Computed values

- SrCaTe₄ (P4/nbm, #125): r2SCAN+rVV10 ΔE_hull 30 meV/atom, atomization energy per atom 3.65 eV/atom, ρ 5.41 g/cm3, E_form (SOC) -1.284 eV/atom
- 1T-germanium(IV) sulfide: rVV10 cell volume per atom 20.4 Å^3/atom; vs experimental value: GeS2 (I-42d): volume 22.88 Å³/atom (diffraction)
- FrYbCl3 (Pm-3m): r2SCAN+rVV10 main component V_zz of the EFG tensor at Fr 0.00 ×10²¹ V/m², main component V_zz of the EFG tensor at Yb 0.00 ×10²¹ V/m², main component V_zz of the EFG tensor at Cl 3.43 ×10²¹ V/m², Cl-site field-gradient asymmetry parameter 0.00, magnitude of the Cl quadrupole coupling constant 6.78 MHz, highest ν_NQR(Cl) 3.39 MHz
- CrFeGe2 (P21): r²SCAN average Bader charge of Cr 0.62 e, average Bader charge of Fe 0.16 e, average Bader charge of Ge -0.39 e
- UAs (R-3m): r²SCAN unscreened Drude plasma energy 2.70 eV, minimum unscreened plasma energy over polarizations 2.53 eV, first (lowest) plasmon energy 12.30 eV, total solar absorptance of an opaque surface 61 %, T_lum (film thickness 10 nm) 45 %, hyperbolic bandwidth 0.00 eV
- ScAgSn (P6̄2m, #189), holes: r2SCAN + spin-orbit coupling (remark: The undoped crystal's own electrons and holes change the coefficient by 10 μV/K or more up to 10²¹ per cm³ at 300 K, up to 10²¹ at 600 K and up to 10²¹ at 900 K, and the second set's often at heavier doping and lower temperature too. Those values, of which some even have their sign reversed, hang on the overlap, and on giving electrons and holes the same relaxation time. r2SCAN can close a real gap. HSE06 gives these bands no gap) Seebeck coefficient at 900 K and a carrier concentration of 1e+18 cm⁻³ 8 μV/K, Seebeck coefficient at 900 K and a carrier concentration of 1e+19 cm⁻³ 8 μV/K, Seebeck coefficient at 900 K and a carrier concentration of 1e+20 cm⁻³ 11 μV/K, Seebeck coefficient at 900 K and a carrier concentration of 1e+21 cm⁻³ 45 μV/K
- V₅Mo₂Cr₂ (P1̄, #2): r²SCAN cell volume per atom 13.5 Å^3/atom
- Sc₂S₂BrCl (Pmm2, #25): r2SCAN + spin-orbit coupling energy separation of the spin-split valence bands 0.00 meV, conduction-band spin splitting Δ_c 3 meV
- BaYNiS3 (Cmcm): r²SCAN ω_p 1.12 eV, RMS Fermi velocity 2.22 ×10⁵ m/s, electrical resistivity times electron MFP 92.9 ×10⁻¹⁶ Ω m², lowest Drude plasma frequency 0.03 eV, plasma frequency along the direction where it is highest 1.93 eV, ρλ along the most favorable axis 31.2 ×10⁻¹⁶ Ω m²
- Lu₅Sc₅Ir₈Si₂₀ (Amm2, #38): r²SCAN net spin moment 0.00 μB/atom
- Lu₃CuO₆ (P1̄, #2), +3% [100] uniaxial strain: r²SCAN cell volume per atom 12.3 Å^3/atom
- RuRhPbO₆ (P312, #149), at 8 GPa: r²SCAN (remark: without LO-TO splitting) top zone-centre optical mode 650 cm^-1